Simulation summary

ordered Al0.75Ga0.25O in P1, #1, ε = +2.4% along [001], all other strain components zero | PBEsol | lowest optical phonon at the zone centre (negative if imaginary) 147.0 cm⁻¹ | mean electronic relative permittivity 4.303 | long-wavelength refractive index (mean over directions) 2.074
ZnAsI in Cmcm, #63 | HSE06+D3(BJ) | electron effective mass 0.21 electron masses
SrO2 (strontium peroxide) in Cmcm, #63, uniaxially strained by -3% along [100] | r2SCAN | lattice constant a 4.995 Å | lattice constant b 8.446 Å | lattice constant c 4.896 Å | density 3.847 g/cm³ | mean distance to the nearest neighbour 1.833 Å | shortest distance from O to its first shell of neighbours 1.498 Å; vs experiment: unstrained SrO2 (I4/mmm): density = 4.78 g/cm³
Pm-3m ScPd3(100) on top of P-4m2 AlInAs2(100) [zincblende (110)] | r2SCAN+rVV10 (remark: this method failed a lab check: work of separation) | work of separation 2.44 J/m²
Ag2Te2Se in C2/m, #12, (100) face, film thickness 10.4 Å | HSE06 | work function 5.25 eV
TiFeZn in I4mm, #107 | r2SCAN with spin–orbit coupling | spin magnetisation 0.28 T
cubic zirconia | HSE06 | calculated least direct gap 5.40 eV; vs experiment: ZrO2 (monoclinic, P21/c): smallest direct gap = 5.3 eV (electron energy loss spectroscopy)
SnSeTe (Te content 90%) in Pnma, #62, disordered solid solution | r2SCAN+rVV10 | mixing energy 3.7 meV/atom | interaction parameter 0.083 eV per shared site | density 6.31 g/cm³ | volume above Vegard's law 0.3 %
DyV6Sn6 in P6/mmm | r2SCAN | bulk modulus 129 GPa
YAu4In in Cmmm | PBEsol (remark: without LO-TO splitting) | highest zone-center phonon 181 cm⁻¹
rutile tin dioxide in P4_2/mnm, #136, point defect La(Sn) | r2SCAN with HSE06 band edges (remark: further charges may be stable) | emission width at 300 K (electron capture at charge 0) 0.65 eV
PtTeSe3S in P1, #1 | optB88-vdW (remark: doubtful: it includes the strain energy of another functional's geometry) | formation energy -0.13 eV per atom
FeH2I5 in P21/m | r2SCAN+U+rVV10 | mean field temperature 192 K | Curie Weiss temperature -241 K | magnon bandwidth 19 meV | fastest magnon speed 11 km/s
C7H6N4O2 in P21/c | r2SCAN+rVV10 | electron effective mass 1.80 electron masses
SrCo2AsP in I4mm, #107 | r2SCAN with spin–orbit coupling | spin magnetisation 0.16 T
SrAg6In6 in Immm, #71 | r2SCAN | plasma frequency 4.87 eV | rms Fermi velocity 7.68 ×10⁵ m/s | resistivity times mean free path 17.2 ×10⁻¹⁶ Ω m² | lowest plasma frequency 4.37 eV | highest plasma frequency 5.45 eV | resistivity times mean free path along best axis 14.3 ×10⁻¹⁶ Ω m²
HfSb2 (hafnium diantimonide) in P4/nmm, #129 | PET-MAD-S 1.6 (machine-learned potential) | formation energy -0.40 eV per atom
In3GaAs4 in P-4m2 | PBEsol (remark: without LO-TO splitting) | highest zone-center phonon 241 cm⁻¹
EuIr2Ga8 in Pbam, #55 | r2SCAN | states at the Fermi level per eV per atom of its element (Eu 5d) 0.13 | states at the Fermi level per eV per atom of its element (Eu 4f) 0.40 | states at the Fermi level per eV per atom of its element (Ir 5d) 0.17 | states at the Fermi level per eV per atom of its element (Ga 4s) 0.026 | states at the Fermi level per eV per atom of its element (Ga 4p) 0.13
P-3m1 Ca(OH)2(0001) on top of Fm-3m Ir(111) | r2SCAN+rVV10 (remark: this method missed its lab check) | electronic permittivity of the film along the normal 2.49
bilayer with PtSeTe on top of ZrNCl | r2SCAN+rVV10 | binding energy 12.5 meV/Å² | spacing 3.66 Å | interface dipole 0.0852 eV
Sr4SnAt4 in C2/m, #12 | r2SCAN+rVV10 | energy above hull 0.0 meV/atom | density 5.48 g/cm³ | formation energy with spin-orbit coupling -1.287 eV/atom
La3Ni2Ga in P2_1/c, #14 | r2SCAN | electrons per atom (filled shells, Ga 4s) 1.2 | band centre from the Fermi level (filled shells, Ga 4s) -6.35 eV | electrons per atom (filled shells, Ga 4p) 2.3 | band centre from the Fermi level (filled shells, Ga 4p) -1.72 eV
CuGaGeS4 in I-4, at 300 K | r2SCAN | cubic forces at classical thermal displacements percent of harmonic 18 | four phonon percent of heat carrying phonons scattering 12 | tunnelling percent of conductivity 1
α-lead fluoride in Pnma, #62 | r2SCAN | elastic constant (C44) 5.7 GPa | elastic constant (C55) 17.1 GPa | elastic constant (C66) 30.5 GPa
MgCoCr4O8 in F-43m, #216, evaluated at temperature T = 600 K | r2SCAN+U | frequency below which heat is carried in 100 nm grains (50%) 113 cm-1 | frequency below which heat is carried in 100 nm grains (90%) 272 cm-1
Ga2Se2S in Cc, #9 | r2SCAN | bulk modulus 34 GPa
Na4Sc3VO8 in R-3m, #166 | r2SCAN+U | electron mass (in the ab plane) 5.5 m_e | electron mass (along c) 7.9 m_e
Pb3Zr2TiO9 in Cm, #8, mobile holes (h⁺) | r2SCAN with spin–orbit coupling | Seebeck coefficient at 300 K (doping 1e+18 per cm³) 484 μV/K | Seebeck coefficient at 300 K (doping 1e+19 per cm³) 289 μV/K | Seebeck coefficient at 300 K (doping 1e+20 per cm³) 132 μV/K | Seebeck coefficient at 300 K (doping 1e+21 per cm³) 59 μV/K
zinc-blende magnesium sulfide | HSEsol | volume 22.4 Å³ per atom; vs experiment: MgS (Fm-3m): volume = 17.61 Å³/atom (diffraction)
Cmcm La3TaO7(100) on top of Fdd2 Ag2O3(010) | r2SCAN+rVV10 | work of separation 1.92 J/m² | shortest distance across 2.01 Å | interface dipole -3.27 eV
BaCoSbO5 in C2/c | r2SCAN+U | electrons per atom (filled shells, Sb 5p) 1.1 | band centre from the valence band top (filled shells, Sb 5p) -4.82 eV | electrons per atom (filled shells, O 2p) 5.2 | band centre from the valence band top (filled shells, O 2p) -2.30 eV